Task: estimate the PBEsol+DMFT result for SrRhGa (#129).
Answer: linear specific heat coefficient γ 2.019 mJ/(mol K²)

Task: estimate the PBEsol+DMFT result for the (110) surface of ScZrRu2 (Fm-3m) (4.5 Å film).
Answer: linear specific heat coefficient γ 15.776 mJ/(mol K²)

Task: estimate the PBEsol+DMFT result for HfMoS4 (#160).
Answer: linear specific heat coefficient γ 2.400 mJ/(mol K²)

Task: estimate the PBEsol+DMFT result for Ni5GeS2 (I4/mmm).
Answer: linear specific heat coefficient γ 15.656 mJ/(mol K²)

Q: What does PBEsol+DMFT give for Ru3RhPt2 (#156)?
A: The linear specific heat coefficient γ is 17.430 mJ/(mol K²).

Q: What does PBEsol+DMFT give for Mo3VSe3Te5 (#156) (at 3 GPa)?
A: The linear specific heat coefficient γ is 21.73 mJ/(mol K²).

Task: estimate the PBEsol+DMFT result for NdRuAsO (#129).
Answer: linear specific heat coefficient γ 2.732 mJ/(mol K²)

Q: What does PBEsol+DMFT give for Ti7Ga2O6 (#12)?
A: The linear specific heat coefficient γ is 22.68 mJ/(mol K²).

Task: estimate the PBEsol+DMFT result for Sc3NiAl3Si2 (P-62m).
Answer: linear specific heat coefficient γ 8.721 mJ/(mol K²)

Task: estimate the PBEsol+DMFT result for Cu3Ni3Li2 (#166) (1 + 1 superlattice).
Answer: linear specific heat coefficient γ 17.344 mJ/(mol K²)

Q: What does PBEsol+DMFT give for TaAlCo4 (#216) (on the lattice of TaNiCo4)?
A: The linear specific heat coefficient γ is 24.570 mJ/(mol K²).

Q: What does PBEsol+DMFT give for Ti4CN3(010) surface (#13) (12.0 Å film)?
A: The linear specific heat coefficient γ is 8.112 mJ/(mol K²).

Q: What does PBEsol+DMFT give for Ta2MoSi2C5 (P3m1)?
A: The linear specific heat coefficient γ is 12.72 mJ/(mol K²).

Task: estimate the PBEsol+DMFT result for SnVS3Se (#6).
Answer: linear specific heat coefficient γ 26.172 mJ/(mol K²)

Q: What does PBEsol+DMFT give for Fe2AlSi (P4/mmm) (-2.4% biaxial strain in the (100) plane)?
A: The linear specific heat coefficient γ is 10.296 mJ/(mol K²).

Task: estimate the PBEsol+DMFT result for V5Pt7 (#12).
Answer: linear specific heat coefficient γ 35.40 mJ/(mol K²)

Task: estimate the PBEsol+DMFT result for HfZrNiGa3 (R3m).
Answer: linear specific heat coefficient γ 12.072 mJ/(mol K²)

Task: estimate the PBEsol+DMFT result for Zr6FeCd5 (Immm).
Answer: linear specific heat coefficient γ 15.74 mJ/(mol K²)

Q: What does PBEsol+DMFT give for SrNiGa6 (#123)?
A: The linear specific heat coefficient γ is 5.160 mJ/(mol K²).

Task: estimate the PBEsol+DMFT result for Ti2Co4GaAl (P4/mmm) (P4/mmm order with 33% unlike pairs).
Answer: linear specific heat coefficient γ 19.216 mJ/(mol K²)

Task: estimate the PBEsol+DMFT result for Co4Pt4Ni (#139).
Answer: linear specific heat coefficient γ 146.43 mJ/(mol K²)

Task: estimate the PBEsol+DMFT result for L12 Ni3In (+4.5% shear strain between [001] and [110]).
Answer: linear specific heat coefficient γ 26.224 mJ/(mol K²)
In experiments on Ni3In (P63/mmc), the Sommerfeld coefficient is 51.6 mJ/(mol K²) (with the phonons' share taken from Ni₃Sn, at a low temperature, from the heat capacity, on a sintered polycrystal).

Task: estimate the PBEsol+DMFT result for Pt5Ni2 (#139) (+1.5% uniaxial strain along [110], other dimensions held).
Answer: linear specific heat coefficient γ 42.196 mJ/(mol K²)

Q: What does PBEsol+DMFT give for Ni3GeSe4(100) surface (#121) (5.4 Å film)?
A: The linear specific heat coefficient γ is 18.576 mJ/(mol K²).